Task: estimate the r²SCAN result for the (110) surface of ordered Sn₀.₅Ge₀.₅Te [P4/mmm] (d_slab = 12.2 Å).
Answer: CBM depth below vacuum 3.81 eV

Q: What does HSE06 give for an ultrathin sheet of AlBN₂?
A: The CBM depth below vacuum is 1.65 eV.

Task: estimate the WC result for the (101) surface of NbTaMgO₆ [P4̄2₁m] (d_slab = 8.4 Å).
Answer: CBM depth below vacuum 4.74 eV

Task: estimate the PBEsol result for the (112̄0) surface of B₂AsSb [R3m] (d_slab = 8.9 Å).
Answer: CBM depth below vacuum 4.70 eV

Task: estimate the HSE06@PBE result for the (101̄0) surface of rubidium hexafluorostannate (Rb₂SnF₆) [P3̄m1] (d_slab = 21.4 Å).
Answer: CBM depth below vacuum 1.75 eV

Task: estimate the HSE06 result for the (100) surface of ordered In₀.₂Ga₀.₈As [I4̄] (d_slab = 18.2 Å).
Answer: CBM depth below vacuum 3.89 eV

Q: What does PBEsol give for the (112̄0) surface of ordered Cd₀.₅Hg₀.₅S [R3m] (d_slab = 6.2 Å)?
A: The CBM depth below vacuum is 4.43 eV.

Q: What does PBE+D3(BJ) give for an ultrathin sheet of antimony telluride (Sb₂Te₃)?
A: The CBM depth below vacuum is 4.13 eV.

Q: What does r2SCAN+rVV10 give for an ultrathin sheet of ordered MoTe₀.₅S₁.₅ [Cm] (1 layer thick) (remark: doubtful)?
A: The CBM depth below vacuum is 3.59 eV.

Q: What does PBE+D3(BJ) give for the (11-20) surface of InAlNSb [R3m] (3.9 Å film)?
A: The CBM depth below vacuum is 3.73 eV.

Q: What does r²SCAN give for the (110) surface of zinc-blende cadmium oxide (d_slab = 7.2 Å)?
A: The CBM depth below vacuum is 4.97 eV.

Task: estimate the LAK result for an ultrathin sheet of ordered Sn₀.₅Ge₀.₅Se₀.₂₅S₁.₇₅ (remark: doubtful).
Answer: CBM depth below vacuum 5.43 eV

Task: estimate the PBE+D3(BJ) result for the (112̄0) surface of AgCaAs [P6₃/mmc] (d_slab = 6.6 Å).
Answer: CBM depth below vacuum 4.06 eV

Q: What does RPBE give for the (110) surface of zinc-blende boron nitride (d_slab = 3.8 Å)?
A: The CBM depth below vacuum is 5.62 eV.
Measurements on BN (cubic, F-43m) find a surface electron affinity of -0.3 eV.

Q: What does PBE0@PBE give for the (112̄0) surface of rhombohedral germanium telluride (d_slab = 8.3 Å)?
A: The CBM depth below vacuum is 3.63 eV.
Experiment gives GeTe (R3m) a surface electron affinity of 4.2 eV (2e+20 carriers per cm³, from Al-Al2O3-GeTe junction, tunnelling).

Q: What does PBE+D3(BJ) give for an ultrathin sheet of WSTe [Cm] (1 layer thick) (remark: doubtful)?
A: The CBM depth below vacuum is 3.22 eV.

Q: What does PBE give for the (0001) surface of potassium oxide (K₂O) [P3̄] (d_slab = 4.5 Å)?
A: The CBM depth below vacuum is 1.24 eV.

Q: What does PBEsol give for the (010) surface of hafnium silicate (HfSiO₄) [Cmmm] (d_slab = 13.0 Å)?
A: The CBM depth below vacuum is 5.79 eV.

Q: What does PBEsol give for the Te_Se defect in a sheet of Ga₂AlIn₃S₃Se₃ (1 out of 9) (remark: doubtful)?
A: The CBM depth below vacuum is 4.29 eV.

Q: What does HSE03 give for an ultrathin sheet of molybdenum diselenide (MoSe₂)?
A: The CBM depth below vacuum is 3.68 eV.

Q: What does PBE+D3(BJ) give for an ultrathin sheet of ordered In₀.₇₅Ga₀.₂₅Se₀.₇₅S₀.₂₅ [Cm] (1 layer thick) (remark: doubtful)?
A: The CBM depth below vacuum is 4.21 eV.

Q: What does PBE give for an ultrathin sheet of aluminum nitride (AlN) [P6̄m2] (1 layer thick)?
A: The CBM depth below vacuum is 2.42 eV.
Experimentally, AlN (P63mc) has a surface electron affinity of 1.9 eV.

Task: estimate the HSE06 result for an ultrathin sheet of NiIBr (remark: doubtful).
Answer: CBM depth below vacuum 3.68 eV

Q: What does HSE06 give for an ultrathin sheet of tungsten disulfide (WS₂) [P6₃/mmc] (2-layer slab)?
A: The CBM depth below vacuum is 3.70 eV.
Experimentally, WS2 (R3m) has a surface electron affinity of 3.62 eV (film, 1 layer, inverse photoemission with UPS).